Computed values

formula  space group  system  functional  remark  result  measured
rock-salt ZrN  Fm-3m  -  DFT (PBE)  -  density of states within about 0.4 eV of the Fermi level 0.337 states/eV per atom  -
cubic In1 Ir1 Li1 Nb1  F-43m  -  r2SCAN meta-GGA  -  volume 16 Å³ per atom  -
beta-Si3N4  P63/m  -1% uniaxial strain along [0001]  DFT (PBE)  doubtful  mean electron effective mass 0.50 electron masses  Si3N4 (amorphous): electron mass = 0.5 m_e (film, approximate value)
monoclinic As9 Cu3 Ge3 Si5  P2  -  r2SCAN meta-GGA  -  net magnetic moment 0.0 μB per atom  -
tetragonal Cd1 Sr2  I4/mmm  -  r2SCAN meta-GGA  -  density 3.94 g/cm³; energy above competing phases -14 meV/atom; cohesive energy 1.79 eV/atom; states at Fermi level 0.82 per eV per atom  -
orthorhombic Ni1 Pt1 Sr6 Y2  Amm2  -  r2SCAN meta-GGA  -  magnetisation 0.00 T  -
CaCl2  Fm-3m  -  DFT-LDA  -  bulk modulus 50 GPa  -
cubic perovskite CsCaBr<sub>3</sub>  -  -  DFT (PBEsol)  without LO-TO splitting  highest zone-center phonon frequency 208 cm⁻¹  -
triclinic Ba1 H2 O14 P4 Si1  P-1  -  HSE06 hybrid DFT  -  theoretical least direct gap 7.86 eV  -
LiCrSe2  Fd-3m  -  r2SCAN meta-GGA  -  net magnetic moment 0.8 μB per atom  -
tetragonal Pt1 Ru1 Si2 Ti1  I-4m2  constrained to the ZrRuPtSi<sub>2</sub> lattice  r2SCAN meta-GGA  -  theoretical band gap 0.0 eV  -
triclinic Mg1 Mo1 O3  P-1  -  r2SCAN meta-GGA  -  formation energy -2.4 eV per atom  -
tetragonal ordered Sc<sub>0.8</sub>In<sub>0.2</sub>N  I4/mmm  -  PET-OMat-S+D3(BJ) (machine-learned potential)  -  volume 12 Å³ per atom  -
cubic Ag2 O1  Fm-3m  -  r2SCAN meta-GGA  -  density 8.28 g/cm³; energy above competing phases 258 meV/atom; states at Fermi level 0.36 per eV per atom  Ag2 O1 (Pn-3m): density = 7.143 g/cm³
tetragonal Br1 F1 Ra1  P4/nmm  temperature: 300  r2SCAN meta-GGA  -  lattice thermal conductivity in its best direction at 300 K by the Boltzmann equation in r2SCAN 2.46 W/(m K); lattice thermal conductivity in its worst direction at 300 K by the Boltzmann equation in r2SCAN 1.45 W/(m K); ratio of the best direction's lattice thermal conductivity to the worst's at 300 K by the Boltzmann equation in r2SCAN 1.70; mean lattice thermal conductivity with one isotope of each element at 300 K by the Boltzmann equation in r2SCAN 2.13 W/(m K); mean width of the phonons, as a share of their frequency, at 300 K by the Boltzmann equation in r2SCAN 2.2 %; share of the lattice thermal conductivity that is tunnelling between modes at 300 K by the Boltzmann equation in r2SCAN 4 %  -
tetragonal C1 Mo2 N1 Ta2  I-4m2  -  r2SCAN meta-GGA  -  bulk modulus 284 GPa  -
rhombohedral Ag2 Li1 Pt2  R-3m  -  r2SCAN meta-GGA  -  net magnetic moment 0.0 μB per atom  -
AcRh6GaGe3  Amm2  -  r2SCAN meta-GGA  -  volume 16 Å³ per atom  -
NaBaH3  Pm-3m  -  r2SCAN+rVV10  -  volume 15 Å³ per atom  -
ThNCl  P4/nmm  -  r2SCAN+D4  -  theoretical Kane energy of the transition across the least direct gap 0.00 eV  -
CaMn7O12  Im-3  -  r2SCAN+rVV10  -  largest atomic moment 3.37 μB; magnetisation 1.59 T; size of the spin polarisation at Fermi level 100 %; lead of parallel spins over the best other order 29 meV per magnetic atom  -
orthorhombic Ge1 Mn2 P1  Pmma  -  r2SCAN meta-GGA  -  largest atomic moment 3.38 μB; magnetisation 1.19 T; size of the spin polarisation at Fermi level 5 %; lead of parallel spins over the best other order 69 meV per magnetic atom  -
trigonal ordered Hg<sub>0.5</sub>Zn<sub>0.5</sub>Se  P3m1  -  PET-OMAD-S (machine-learned potential)  -  formation energy -0.4 eV per atom  -
hexagonal Br1 Ir1 Se1  P6<sub>3</sub>mc  -  r2SCAN+rVV10  -  volume 23 Å³ per atom  -
tetragonal Al2 Ca1 Pt2  P4/nmm  -  r2SCAN+rVV10  -  volume 18 Å³ per atom  -
tetragonal Al2 Cu1 Ni1  P4/mmm  constrained to the PtCuAl<sub>2</sub> lattice  DFT (PBE)  -  density of states within about 0.2 eV of the Fermi level 0.257 states/eV per atom; mean Fermi velocity 9.097 10⁵ m/s; largest spin moment on one atom 0.000 μB  -
orthorhombic Cr5 O12  Pbcn  element: Li  r2SCAN+U  -  mean binding energy of Li in the voids 3.18 eV per atom; mean voltage on filling with Li 3.18 V; swelling on filling with Li 1.7 %; Li atoms taken up per formula unit 1; energy above rivals once filled with Li 73 meV per atom  -
Mg2Pt2Al  I4/mmm  -  r2SCAN meta-GGA  -  formation energy -0.8 eV per atom  -
Nb2MoB2  P4/mbm  -  r2SCAN meta-GGA  -  theoretical band gap 0.0 eV  -
hexagonal CoNiP  -  -  r2SCAN meta-GGA  -  density 7.80 g/cm³; energy above competing phases 86 meV/atom; cohesive energy 4.68 eV/atom; states at Fermi level 0.49 per eV per atom  -
tetragonal Ba1 H1 I1  P4/nmm  -  r2SCAN meta-GGA  -  volume 29 Å³ per atom  volume = 28.73 Å³/atom (diffraction)
trigonal Br4 P1 S1 Zr4  P-3m1  -  vdW-DF3-opt2  -  net magnetic moment 0.0 μB per atom  -